Computed values

Formula	Space group	measured	Theory	Remark	Result
Pd2TiTe3	P21/m	-	r2SCAN+rVV10	-	energy above the ground-state hull 55 meV per atom; cohesive energy 4.11 eV atom⁻¹; total DOS at the Fermi energy 0.69 per eV per atom; band-structure Sommerfeld coefficient γ_band 9.66 mJ/(mol K²); density ρ 7.30 g/cm³; SOC-corrected formation energy -0.546 eV atom⁻¹
Mn2Co4GaGe	R-3m	-	DFT (r2SCAN)	-	energy above the ground-state hull 0.0 meV per atom; cohesive energy 4.27 eV atom⁻¹; total DOS at the Fermi energy 0.44 per eV per atom; band-structure Sommerfeld coefficient γ_band 8.32 mJ/(mol K²); density ρ 8.85 g/cm³
Sc3FeRu2Si3	Amm2	-	PBEsol+DMFT	-	linear specific heat coefficient γ 11.826 mJ/(mol K²)
Bi12GeO20	I23	-	DFT (r2SCAN)	-	phonon entropy at 50 K 139 J/(mol K); phonon entropy at 100 K 343 J/(mol K); phonon entropy at 200 K 683 J/(mol K); phonon entropy at 298 K 940 J/(mol K); phonon entropy at 600 K 1459 J/(mol K); phonon entropy at 1000 K 1864 J/(mol K)
Tl3InSb2Te2Se4	P-3m1	-	r2SCAN, harmonic	-	upper-to-lower edge frequency ratio of the lowest phonon band gap (r2SCAN, 1 if no gap) 1; ZPVE (r²SCAN) 15.3 meV per atom; r²SCAN-calculated S_vib at 298 K 617 J/(mol K)
Ag3Sn in which Zn and Al respectively replace 7 of 18 Ag and 1 of 6 Sn atoms	-	-	DFT (r2SCAN)	it fails the test of stability	volume change relative to the constituent elements -1.51 %; heat of formation (ΔH_form) 0.0496 eV/atom; E_hull (compound itself excluded from the hull) 0.073 eV/atom
barium triselenide (BaSe3)	Cmcm	-	DFT (r2SCAN)	-	softest optical mode frequency at q = 0 (negative if unstable) 46.52 1/cm; mean coefficient of linear thermal expansion at room temperature 23.75 ppm/°C; Grüneisen constant γ at room temperature 1.203; constant-pressure heat capacity (Cp) at room temperature 98.96 J/(mol K); standard entropy at 298.15 K 184.04 J/(mol K)
MgPt5Sn	P4/mmm	-	DFT (r2SCAN)	-	energy above the ground-state hull 46 meV per atom; cohesive energy 5.29 eV atom⁻¹; total DOS at the Fermi energy 0.59 per eV per atom; band-structure Sommerfeld coefficient γ_band 9.66 mJ/(mol K²); density ρ 15.61 g/cm³; SOC-corrected formation energy -0.483 eV atom⁻¹
NiBi3	P21/m	NiBi3 (Pnma): density = 10.9 g/cm³ (single crystal, X-ray density, X-ray diffraction); NiBi3 (Pnma): Sommerfeld coefficient = 11.08 mJ/(mol K²) (from the low-temperature heat capacity, on a polycrystal), formation enthalpy = -8.001 kJ/mol (298.15 K, solution calorimetry in liquid Bi)	r2SCAN+rVV10	-	energy above the ground-state hull 74 meV per atom; cohesive energy 3.07 eV atom⁻¹; total DOS at the Fermi energy 0.44 per eV per atom; band-structure Sommerfeld coefficient γ_band 4.12 mJ/(mol K²); density ρ 10.89 g/cm³; SOC-corrected formation energy 0.102 eV atom⁻¹
Co3Sn2S2	R-3m	-	DFT (r2SCAN)	-	phonon entropy at 50 K 18.2 J/(mol K); phonon entropy at 100 K 64.4 J/(mol K); phonon entropy at 200 K 147.0 J/(mol K); phonon entropy at 298 K 206.5 J/(mol K); phonon entropy at 600 K 322.0 J/(mol K); phonon entropy at 1000 K 409.5 J/(mol K)
Bi3Al5O12	Ia-3d	-	DFT (r2SCAN)	-	phonon entropy at 50 K 32 J/(mol K); phonon entropy at 100 K 94 J/(mol K); phonon entropy at 200 K 236 J/(mol K); phonon entropy at 298 K 364 J/(mol K); phonon entropy at 600 K 656 J/(mol K); phonon entropy at 1000 K 898 J/(mol K)
Bi2PtIrO8	P2/m	-	DFT (r2SCAN)	-	energy above the ground-state hull 124 meV per atom; cohesive energy 4.21 eV atom⁻¹; total DOS at the Fermi energy 0.17 per eV per atom; band-structure Sommerfeld coefficient γ_band 4.7 mJ/(mol K²); density ρ 9.75 g/cm³; SOC-corrected formation energy -0.801 eV atom⁻¹
ThBe13	Fm-3c	Sommerfeld coefficient = 7.1 mJ/(mol K²) (from the heat capacity), density = 4.1 g/cm³ (given as specific gravity)	DFT (r2SCAN)	-	energy above the ground-state hull 0.0 meV per atom; cohesive energy 4.12 eV atom⁻¹; total DOS at the Fermi energy 0.17 per eV per atom; band-structure Sommerfeld coefficient γ_band 5.6 mJ/(mol K²); density ρ 4.18 g/cm³; SOC-corrected formation energy -0.170 eV atom⁻¹
RhPt2Au	P4/mmm	-	DFT (r2SCAN)	-	energy above the ground-state hull 35 meV per atom; cohesive energy 5.04 eV atom⁻¹; total DOS at the Fermi energy 0.78 per eV per atom; band-structure Sommerfeld coefficient γ_band 7.32 mJ/(mol K²); density ρ 18.41 g/cm³; SOC-corrected formation energy 0.012 eV atom⁻¹
Ni2AuSn4	R-3m	-	DFT (r2SCAN)	-	phonon entropy at 50 K 37.1 J/(mol K); phonon entropy at 100 K 107.8 J/(mol K); phonon entropy at 200 K 210.0 J/(mol K); phonon entropy at 298 K 276.5 J/(mol K); phonon entropy at 600 K 396.2 J/(mol K); phonon entropy at 1000 K 484.4 J/(mol K)
RuSbO4	P21/c	-	DFT (r2SCAN)	-	Cv (T = 50 K) 9.6 J/(mol K); Cv (T = 100 K) 37.2 J/(mol K); Cv (T = 200 K) 82.2 J/(mol K); Cv (T = 298 K) 108.6 J/(mol K); Cv (T = 600 K) 136.8 J/(mol K); Cv (T = 1000 K) 144.6 J/(mol K)